{"compound": "Sr4Sn2Bi5", "space_group": "P2/m", "method": "r2SCAN+rVV10", "bulk modulus [GPa]": 39}
{"compound": "Sr₂In₇", "space_group": "No. 164", "method": "r2SCAN", "bulk modulus [GPa]": 41}
{"compound": "Fe₂Ni₆Ga", "space_group": "No. 12", "method": "r2SCAN", "local magnetic moment on Fe [μB]": 3.05, "local magnetic moment on Ga [μB]": -0.04}
{"compound": "CrAs", "space_group": "No. 194", "system": "(11-23) slab", "method": "r2SCAN", "surface energy γ [J m⁻²]": 1.38}
{"compound": "CsTbSiS₄", "space_group": "No. 19", "system": "at 600 K", "method": "r2SCAN+rVV10", "upper cut-off frequency enclosing 50% of the integrated spectral thermal conductivity κ(ω) [1/cm]": 36, "upper cut-off frequency enclosing 90% of the integrated spectral thermal conductivity κ(ω) [1/cm]": 142}
{"compound": "Ag₃PbBr₂F₆", "space_group": "No. 12", "method": "r2SCAN", "net magnetic moment μ [μ_B/atom]": 0.07}
{"compound": "LaCu₁₁Ga", "space_group": "No. 12", "method": "r2SCAN", "electric field gradient (EFG) Vzz at lanthanum nuclei [×10²¹ V/m²]": -4.60, "electric field gradient asymmetry η at the lanthanum nucleus": 0.68, "size of the La NMR quadrupolar coupling CQ [MHz]": 22.9, "highest-frequency La NQR line [MHz]": 4.67, "electric field gradient (EFG) Vzz at gallium nuclei [×10²¹ V/m²]": 4.72, "electric field gradient asymmetry η at the gallium nucleus": 0.65}
{"compound": "Y3RuZn", "space_group": "Fmmm", "method": "r2SCAN", "elastic shear modulus [GPa]": 16.5, "elastic modulus (E) [GPa]": 45.5, "lateral contraction ratio ν": 0.38, "mass density [g cm⁻³]": 6.04, "bulk modulus of elasticity [GPa]": 61.5, "universal anisotropy index (5G_V/GR + KV/KR − 6)": 6.2}
{"compound": "SnGe4SiN8", "space_group": "F-43m", "system": "neutral Si-on-Ge antisite, 28-atom cell, from the pure elements", "method": "PBEsol", "formation enthalpy [eV]": -2.28}
{"compound": "B-Ta2O5", "space_group": "C2/c", "system": "interstitial Ru", "method": "DD-RSH-CAM", "remark": "further charges may be stable", "charge-state transition level (+/0) referenced to the VBM [eV]": 4.85, "charge-state transition level (+/0) under the CBM [eV]": 0.85}
{"compound": "BaDyIO₆", "space_group": "No. 149", "method": "r2SCAN", "electric field gradient (EFG) Vzz at oxygen nuclei [×10²¹ V/m²]": 14.1, "electric field gradient asymmetry η at the oxygen nucleus": 0.12, "size of the O NMR quadrupolar coupling CQ [MHz]": 8.73, "highest-frequency O NQR line [MHz]": 2.61}
{"compound": "kyawthuite (BiSbO₄)", "method": "GW (G0W0 from r2SCAN)", "calculated energy gap [eV]": 4.64}
{"compound": "LaRu₄Sb₁₂", "space_group": "No. 204", "method": "PET-OMAD-S (machine-learned potential)", "atomic volume [Å^3/atom]": 23.4}
{"compound": "La2ZnSb4", "space_group": "P-4m2", "system": "(111) surface", "method": "r2SCAN", "surface energy γ [J m⁻²]": 0.62}
{"compound": "Zr₆C₂N", "space_group": "No. 162", "method": "r2SCAN", "plasma frequency [eV]": 3.15, "r.m.s. Fermi speed [×10⁵ m/s]": 3.12, "figure of merit ρ0λ [×10⁻¹⁶ Ω m²]": 17.1, "ωp,min [eV]": 2.67, "largest principal plasma frequency [eV]": 3.36, "electrical resistivity times electron mean free path (ρ·λ) for transport along the best axis [×10⁻¹⁶ Ω m²]": 15.7}
{"compound": "CuIn₃Te₅", "space_group": "No. 43", "experiment": "CuIn3Te5 (sphalerite, F-43m): density = 5.94 g/cm³ (experimental, not X-ray)", "method": "r2SCAN+rVV10", "mass density [g cm⁻³]": 5.85, "formation energy ΔEcp relative to the most competing phases [meV/atom]": -1, "energy of cohesion [eV per atom]": 3.12}
{"compound": "K₂Te(110) on a Rb₂SnCl₆(110) substrate", "method": "r2SCAN+rVV10 with HSE06 band edges", "VBO (K₂Te − Rb₂SnCl₆) [eV]": 2.99, "CBO (K₂Te − Rb₂SnCl₆) [eV]": 2.00}
{"compound": "Sm4O4Se3", "space_group": "Amm2", "method": "r2SCAN", "electron Fröhlich coupling constant": 1.37, "electron polaron binding energy Ep [meV]": 50, "polaron-renormalized electron effective mass [m_e]": 0.35, "valence-band Fröhlich constant": 1.86, "binding energy of the hole polaron [meV]": 63, "polaron-renormalised hole mass [m_e]": 1.2}
{"compound": "SrAuSi3", "space_group": "I4mm", "experiment": "Debye temperature = 410 K (polycrystal, calorimetric, low-temperature specific heat)", "method": "optB88-vdW", "longitudinal acoustic velocity (vL) [km s⁻¹]": 4.60, "transverse acoustic velocity [km s⁻¹]": 2.46, "Debye temperature θD [K]": 301}
{"compound": "RbPSe₆", "space_group": "No. 29", "system": "on the r2SCAN+rVV10 structure", "method": "G0W0 from HSE06", "calculated energy gap [eV]": 3.18}
{"compound": "MgHg₃S₂Te₂", "space_group": "No. 160", "method": "r2SCAN", "remark": "without LO-TO splitting", "ω_max(Γ) [1/cm]": 276}
{"compound": "Sc₄CTe₂S", "space_group": "No. 10", "method": "r2SCAN", "elastic tensor component C44 [GPa]": 67.6, "elastic tensor component C55 [GPa]": 57.4, "elastic tensor component C66 [GPa]": 67.9, "elastic tensor component C15 [GPa]": -4.1, "elastic tensor component C25 [GPa]": 11.9, "elastic tensor component C35 [GPa]": -1.8}
{"compound": "CuMgPtO₄", "space_group": "No. 74", "method": "r2SCAN", "remark": "has imaginary modes", "maximum imaginary frequency in the phonon spectrum (given as negative) [1/cm]": -19}
{"compound": "In2AlGaAs2Sb2", "space_group": "Pm", "system": "-1.5% biaxial strain in the (001) plane", "method": "PET-OMAD-S (machine-learned potential)", "min. optical phonon freq. at Γ (imag. as negative) [1/cm]": 38.58}